First-principles data

r²SCAN+U gives CrZrSbO6 [P42nm] a V/N of 12 Å³ per atom.

r²SCAN predicts that SrLa4Co2 [P-1] has a V/N of 34 Å³ per atom.

r²SCAN predicts that Ca3Ni8Cd [R3m] (under 5 GPa) has a V/N of 14 Å³ per atom.

PET-OMat-S (machine-learned potential) predicts that TiCoGe [P-62m] has a V/N of 14 Å³ per atom.

r²SCAN gives Zr6AgIn5 [Cmmm] a V/N of 22 Å³ per atom.

r²SCAN+rVV10 gives Mg2InSbO6 [R3] a V/N of 11 Å³ per atom.

r²SCAN+rVV10 gives AuRuF7 [P21] a V/N of 14 Å³ per atom.

MACE-MPA-0 (machine-learned potential) predicts that CuNbSe3 [R-3] has a V/N of 20 Å³ per atom.

r²SCAN gives HgAsP [I212121] a V/N of 24 Å³ per atom.

GGA-PBEsol gives Sr2PbSn3Se9 [C2] a V/N of 31 Å³ per atom.

GGA-PBEsol gives Ti2ZnAl3 [P2/m] a V/N of 15 Å³ per atom.

r²SCAN gives TiNiSi-type MnCoGe a V/N of 13 Å³ per atom.

r²SCAN gives a configurationally random alloy of Zn0.75Mg0.25O [P63mc] a V/N of 12 Å³ per atom.

MACE-MPA-0 (machine-learned potential) gives Zr3Cu5 [P4/mmm] a V/N of 16 Å³ per atom.

Experiment gives Sb2S3 (Pnma) a volume of 24.22 Å³/atom (128 K, diffraction). HSE06+D3 gives Sb2S3 [Pnma] a V/N of 23 Å³ per atom.

Measurements on InBi (P4/nmm) find a volume of 29.88 Å³/atom (diffraction). GGA-PBEsol predicts that InBi [P4/nmm] has a V/N of 29 Å³ per atom.

r²SCAN predicts that Ti5InAl4 [P4/mmm] has a V/N of 17 Å³ per atom.

r²SCAN+rVV10 gives K2Tl2PbCl6 [C2/m] a V/N of 33 Å³ per atom.

r²SCAN gives YbHf2Ir3 [P4/mmm] a V/N of 18 Å³ per atom.

GGA-PBEsol gives BaCF [C2/m] a V/N of 21 Å³ per atom.

r²SCAN+rVV10 predicts that TlNbO2Cl2 [Amm2] has a V/N of 21 Å³ per atom.

r²SCAN predicts that Ta6NiRh5 [Immm] has a V/N of 15 Å³ per atom.

r²SCAN gives RhIrIn4 [P4/mmm] a V/N of 21 Å³ per atom.

GGA-PBEsol gives BeHg3Te4 [I-42m] a V/N of 31 Å³ per atom.

HSE gives GaAlBSb3 [Cm] a V/N of 25 Å³ per atom.

r²SCAN gives CrCoIr3 [P-1] a V/N of 13 Å³ per atom.

r²SCAN gives Ba4Mg3Cu [P4/mmm] a V/N of 39 Å³ per atom.

MACE-MPA-0 (machine-learned potential) predicts that Lu2S3 [Fddd] has a V/N of 24 Å³ per atom.

MACE-MPA-0 (machine-learned potential) gives RbNaCdTe2 [P2/c] a V/N of 39 Å³ per atom.

r²SCAN gives Rb3GaO3 [C2/m] a V/N of 20 Å³ per atom.

r²SCAN predicts that SnGe3O8 [R-3] has a V/N of 9 Å³ per atom.

GGA-PBEsol predicts that InGaP2 [P3m1] has a V/N of 23 Å³ per atom.